{"compound": "chromium tin oxide (CrSnO4)", "space_group": "C2/m", "method": "r2SCAN+U", "S_vib(50 K) [J/(mol K)]": 3.6, "S_vib(100 K) [J/(mol K)]": 18.0, "S_vib(200 K) [J/(mol K)]": 57.6, "S_vib(298 K) [J/(mol K)]": 96.0, "S_vib(600 K) [J/(mol K)]": 183.6, "S_vib(1000 K) [J/(mol K)]": 255.6}
{"compound": "Sc2S3-type lutetium sesquiselenide (Lu2Se3)", "method": "r2SCAN+rVV10", "S_vib(50 K) [J/(mol K)]": 27.0, "S_vib(100 K) [J/(mol K)]": 76.5, "S_vib(200 K) [J/(mol K)]": 150.0, "S_vib(298 K) [J/(mol K)]": 197.0, "S_vib(600 K) [J/(mol K)]": 282.5, "S_vib(1000 K) [J/(mol K)]": 346.0}
{"compound": "strontium bismuth rhodium oxide (Sr3BiRhO6)", "space_group": "R-3c", "method": "r2SCAN", "S_vib(50 K) [J/(mol K)]": 22, "S_vib(100 K) [J/(mol K)]": 78, "S_vib(200 K) [J/(mol K)]": 190, "S_vib(298 K) [J/(mol K)]": 277, "S_vib(600 K) [J/(mol K)]": 453, "S_vib(1000 K) [J/(mol K)]": 590}
{"compound": "BaCu(SeO3)2", "space_group": "C2/c", "method": "r2SCAN", "S_vib(50 K) [J/(mol K)]": 34, "S_vib(100 K) [J/(mol K)]": 90, "S_vib(200 K) [J/(mol K)]": 182, "S_vib(298 K) [J/(mol K)]": 254, "S_vib(600 K) [J/(mol K)]": 404, "S_vib(1000 K) [J/(mol K)]": 525}
{"compound": "strontium zinc sulfide (Sr2ZnS3)", "space_group": "Pnma", "method": "r2SCAN", "S_vib(50 K) [J/(mol K)]": 19.8, "S_vib(100 K) [J/(mol K)]": 67.2, "S_vib(200 K) [J/(mol K)]": 145.8, "S_vib(298 K) [J/(mol K)]": 199.8, "S_vib(600 K) [J/(mol K)]": 300.6, "S_vib(1000 K) [J/(mol K)]": 376.8}
{"compound": "NaFe(SeO4)2", "space_group": "C2/m", "method": "r2SCAN+U", "S_vib(50 K) [J/(mol K)]": 22, "S_vib(100 K) [J/(mol K)]": 71, "S_vib(200 K) [J/(mol K)]": 169, "S_vib(298 K) [J/(mol K)]": 250, "S_vib(600 K) [J/(mol K)]": 424, "S_vib(1000 K) [J/(mol K)]": 566}
{"compound": "RuSn2", "space_group": "I4/mcm", "method": "r2SCAN", "S_vib(50 K) [J/(mol K)]": 14.7, "S_vib(100 K) [J/(mol K)]": 45.6, "S_vib(200 K) [J/(mol K)]": 90.0, "S_vib(298 K) [J/(mol K)]": 118.2, "S_vib(600 K) [J/(mol K)]": 169.8, "S_vib(1000 K) [J/(mol K)]": 207.6}
{"compound": "lanthanum copper oxide (La2Cu2O5)", "space_group": "P4_2/m", "method": "r2SCAN", "S_vib(50 K) [J/(mol K)]": 13.5, "S_vib(100 K) [J/(mol K)]": 53.1, "S_vib(200 K) [J/(mol K)]": 137.7, "S_vib(298 K) [J/(mol K)]": 206.1, "S_vib(600 K) [J/(mol K)]": 348.3, "S_vib(1000 K) [J/(mol K)]": 459.9}
{"compound": "Cu2HgSnSe2S2", "space_group": "Fmm2", "method": "r2SCAN", "S_vib(50 K) [J/(mol K)]": 56.0, "S_vib(100 K) [J/(mol K)]": 128.8, "S_vib(200 K) [J/(mol K)]": 237.6, "S_vib(298 K) [J/(mol K)]": 311.2, "S_vib(600 K) [J/(mol K)]": 446.4, "S_vib(1000 K) [J/(mol K)]": 547.2}
{"compound": "NaLa2TaO6", "space_group": "P21/c", "method": "r2SCAN", "S_vib(50 K) [J/(mol K)]": 21, "S_vib(100 K) [J/(mol K)]": 67, "S_vib(200 K) [J/(mol K)]": 160, "S_vib(298 K) [J/(mol K)]": 234, "S_vib(600 K) [J/(mol K)]": 389, "S_vib(1000 K) [J/(mol K)]": 512}
{"compound": "Cu3PS4", "space_group": "I-42m", "method": "r2SCAN", "S_vib(50 K) [J/(mol K)]": 24.8, "S_vib(100 K) [J/(mol K)]": 75.2, "S_vib(200 K) [J/(mol K)]": 164.0, "S_vib(298 K) [J/(mol K)]": 231.2, "S_vib(600 K) [J/(mol K)]": 361.6, "S_vib(1000 K) [J/(mol K)]": 461.6}
{"compound": "cubic silver orthomolybdate (Ag2MoO4)", "method": "r2SCAN", "S_vib(50 K) [J/(mol K)]": 44.8, "S_vib(100 K) [J/(mol K)]": 95.9, "S_vib(200 K) [J/(mol K)]": 172.9, "S_vib(298 K) [J/(mol K)]": 226.8, "S_vib(600 K) [J/(mol K)]": 334.6, "S_vib(1000 K) [J/(mol K)]": 420.0, "experimental value": "standard entropy 213 J/(mol K) (298 K)"}
{"compound": "ordered Sc0.25Al0.75N", "space_group": "Cm", "method": "r2SCAN", "S_vib(50 K) [J/(mol K)]": 0.4, "S_vib(100 K) [J/(mol K)]": 3.2, "S_vib(200 K) [J/(mol K)]": 12.8, "S_vib(298 K) [J/(mol K)]": 23.4, "S_vib(600 K) [J/(mol K)]": 50.6, "S_vib(1000 K) [J/(mol K)]": 74.2}
{"compound": "magnesium cadmium zinc selenide (MgCd2ZnSe4)", "space_group": "I-4", "method": "r2SCAN+rVV10", "S_vib(50 K) [J/(mol K)]": 51.2, "S_vib(100 K) [J/(mol K)]": 124.0, "S_vib(200 K) [J/(mol K)]": 234.4, "S_vib(298 K) [J/(mol K)]": 308.0, "S_vib(600 K) [J/(mol K)]": 443.2, "S_vib(1000 K) [J/(mol K)]": 544.8}
{"compound": "SnGeSe2", "space_group": "Pmn21", "method": "r2SCAN+rVV10", "S_vib(50 K) [J/(mol K)]": 30.0, "S_vib(100 K) [J/(mol K)]": 73.2, "S_vib(200 K) [J/(mol K)]": 132.8, "S_vib(298 K) [J/(mol K)]": 170.4, "S_vib(600 K) [J/(mol K)]": 239.2, "S_vib(1000 K) [J/(mol K)]": 290.0}
{"compound": "Ba(OH)2·3H2O", "space_group": "Pnma", "method": "r2SCAN+rVV10", "S_vib(50 K) [J/(mol K)]": 17, "S_vib(100 K) [J/(mol K)]": 56, "S_vib(200 K) [J/(mol K)]": 130, "S_vib(298 K) [J/(mol K)]": 190, "S_vib(600 K) [J/(mol K)]": 330, "S_vib(1000 K) [J/(mol K)]": 459}
{"compound": "YNiSn intermetallic", "space_group": "Pnma", "method": "r2SCAN", "S_vib(50 K) [J/(mol K)]": 12.3, "S_vib(100 K) [J/(mol K)]": 40.8, "S_vib(200 K) [J/(mol K)]": 84.0, "S_vib(298 K) [J/(mol K)]": 112.2, "S_vib(600 K) [J/(mol K)]": 163.5, "S_vib(1000 K) [J/(mol K)]": 201.3}
{"compound": "potassium ozonide (KO3)", "space_group": "I4/mcm", "method": "r2SCAN", "S_vib(50 K) [J/(mol K)]": 16.0, "S_vib(100 K) [J/(mol K)]": 46.8, "S_vib(200 K) [J/(mol K)]": 91.6, "S_vib(298 K) [J/(mol K)]": 122.0, "S_vib(600 K) [J/(mol K)]": 182.0, "S_vib(1000 K) [J/(mol K)]": 230.4}
{"compound": "strontium zinc nitride (SrZn2N2)", "space_group": "P-3m1", "method": "r2SCAN", "S_vib(50 K) [J/(mol K)]": 8.5, "S_vib(100 K) [J/(mol K)]": 34.0, "S_vib(200 K) [J/(mol K)]": 85.0, "S_vib(298 K) [J/(mol K)]": 124.5, "S_vib(600 K) [J/(mol K)]": 204.5, "S_vib(1000 K) [J/(mol K)]": 267.0}
{"compound": "thallium silver sulfide (TlAgS)", "space_group": "Pnma", "method": "r2SCAN", "S_vib(50 K) [J/(mol K)]": 43.5, "S_vib(100 K) [J/(mol K)]": 80.4, "S_vib(200 K) [J/(mol K)]": 126.0, "S_vib(298 K) [J/(mol K)]": 154.5, "S_vib(600 K) [J/(mol K)]": 206.1, "S_vib(1000 K) [J/(mol K)]": 243.9, "experimental value": "standard entropy 136.7 J/(mol K) (298 K, EMF)"}
{"compound": "Ga2TeSeS", "space_group": "Cc", "method": "r2SCAN+rVV10", "S_vib(50 K) [J/(mol K)]": 26.0, "S_vib(100 K) [J/(mol K)]": 68.5, "S_vib(200 K) [J/(mol K)]": 134.5, "S_vib(298 K) [J/(mol K)]": 179.0, "S_vib(600 K) [J/(mol K)]": 263.0, "S_vib(1000 K) [J/(mol K)]": 326.0}
{"compound": "yttrium platinum silicide (YPt2Si2)", "space_group": "P4/nmm", "method": "r2SCAN", "S_vib(50 K) [J/(mol K)]": 20.5, "S_vib(100 K) [J/(mol K)]": 59.0, "S_vib(200 K) [J/(mol K)]": 121.0, "S_vib(298 K) [J/(mol K)]": 164.5, "S_vib(600 K) [J/(mol K)]": 247.5, "S_vib(1000 K) [J/(mol K)]": 310.5}
{"compound": "layered LiRhO2", "method": "r2SCAN", "S_vib(50 K) [J/(mol K)]": 2.4, "S_vib(100 K) [J/(mol K)]": 12.4, "S_vib(200 K) [J/(mol K)]": 41.2, "S_vib(298 K) [J/(mol K)]": 68.4, "S_vib(600 K) [J/(mol K)]": 128.8, "S_vib(1000 K) [J/(mol K)]": 177.6}
{"compound": "Ba4Fe2WMoO12", "space_group": "C2", "method": "r2SCAN+U", "S_vib(50 K) [J/(mol K)]": 38, "S_vib(100 K) [J/(mol K)]": 136, "S_vib(200 K) [J/(mol K)]": 326, "S_vib(298 K) [J/(mol K)]": 476, "S_vib(600 K) [J/(mol K)]": 786, "S_vib(1000 K) [J/(mol K)]": 1032}
{"compound": "chromium molybdenum selenide (Cr3MoSe8)", "space_group": "Pm", "method": "r2SCAN+rVV10", "S_vib(50 K) [J/(mol K)]": 31, "S_vib(100 K) [J/(mol K)]": 113, "S_vib(200 K) [J/(mol K)]": 262, "S_vib(298 K) [J/(mol K)]": 367, "S_vib(600 K) [J/(mol K)]": 568, "S_vib(1000 K) [J/(mol K)]": 719}
{"compound": "Sr6Se5S", "space_group": "C2/m", "method": "r2SCAN+rVV10", "S_vib(50 K) [J/(mol K)]": 55, "S_vib(100 K) [J/(mol K)]": 178, "S_vib(200 K) [J/(mol K)]": 355, "S_vib(298 K) [J/(mol K)]": 468, "S_vib(600 K) [J/(mol K)]": 674, "S_vib(1000 K) [J/(mol K)]": 826}
{"compound": "Bi2(SO4)(TeO3)2", "space_group": "C2/c", "method": "r2SCAN", "S_vib(50 K) [J/(mol K)]": 51, "S_vib(100 K) [J/(mol K)]": 132, "S_vib(200 K) [J/(mol K)]": 266, "S_vib(298 K) [J/(mol K)]": 368, "S_vib(600 K) [J/(mol K)]": 586, "S_vib(1000 K) [J/(mol K)]": 766}
{"compound": "Pu2(CN2)3", "space_group": "C2/m", "method": "r2SCAN", "S_vib(50 K) [J/(mol K)]": 22, "S_vib(100 K) [J/(mol K)]": 68, "S_vib(200 K) [J/(mol K)]": 154, "S_vib(298 K) [J/(mol K)]": 222, "S_vib(600 K) [J/(mol K)]": 366, "S_vib(1000 K) [J/(mol K)]": 490}
{"compound": "BaUO2(PO4)F", "space_group": "P21/c", "method": "r2SCAN", "S_vib(50 K) [J/(mol K)]": 27, "S_vib(100 K) [J/(mol K)]": 77, "S_vib(200 K) [J/(mol K)]": 164, "S_vib(298 K) [J/(mol K)]": 231, "S_vib(600 K) [J/(mol K)]": 375, "S_vib(1000 K) [J/(mol K)]": 494}
{"compound": "Ag2MgSnTe4", "space_group": "I-4", "method": "r2SCAN+rVV10", "S_vib(50 K) [J/(mol K)]": 84.0, "S_vib(100 K) [J/(mol K)]": 172.8, "S_vib(200 K) [J/(mol K)]": 292.0, "S_vib(298 K) [J/(mol K)]": 368.0, "S_vib(600 K) [J/(mol K)]": 504.8, "S_vib(1000 K) [J/(mol K)]": 606.4}
{"compound": "DyCu4Al8 intermetallic", "space_group": "I4/mmm", "method": "r2SCAN", "S_vib(50 K) [J/(mol K)]": 21, "S_vib(100 K) [J/(mol K)]": 94, "S_vib(200 K) [J/(mol K)]": 243, "S_vib(298 K) [J/(mol K)]": 355, "S_vib(600 K) [J/(mol K)]": 569, "S_vib(1000 K) [J/(mol K)]": 732}
{"compound": "Y2IrO6", "space_group": "P21/c", "method": "r2SCAN", "S_vib(50 K) [J/(mol K)]": 14.4, "S_vib(100 K) [J/(mol K)]": 48.6, "S_vib(200 K) [J/(mol K)]": 121.5, "S_vib(298 K) [J/(mol K)]": 183.6, "S_vib(600 K) [J/(mol K)]": 319.5, "S_vib(1000 K) [J/(mol K)]": 429.3}